DFT results

R-3c Al2O3(0001) on Fm-3m ThO2(111); r2SCAN+rVV10 with HSE06 band edges; valence offset (film less substrate) 0.731 eV; conduction offset (film less substrate) 2.90 eV
orthorhombic rubidium copper vanadium sulfide (RbCu<sub>2</sub>VS<sub>4</sub>) (space group Ama2); DFT-PBEsol; volume 22 Å³/atom; vs experiment: volume = 22.71 Å³/atom (293 K, diffraction)
V6W5Ir (space group Immm); PBEsol+DMFT at 600 K with a fixed double counting; magnetic ions' share of the states at the poorer edge of the gap by DMFT, taken as 0 if there is no gap or a wide band sets it 0.00 %
cubic ScSe(100)/Chevrel-phase Mo<sub>3</sub>Te<sub>4</sub>(11-20); r2SCAN+rVV10; work of separation 0.58 J/m²; shortest distance across 2.80 Å; contact potential -2.18 eV